First-principles data

At the r2SCAN+U level, trigonal K2MgNiSi2O7 [No. 149] shows a computed VBM–CBM gap of 4.30 eV. According to DFT-r2SCAN, tetragonal Rb2KScF6 has a computed VBM–CBM gap of 7.55 eV. According to DFT-HSE06, triclinic AuAsTe [No. 2] has a computed VBM–CBM gap of 0.00 eV. According to r2SCAN+U, γ-Ti3O5 [C2/c] has a computed VBM–CBM gap of 0.10 eV. In the lab, Ti3O5 (C2/m) shows a band gap of 0.14 eV.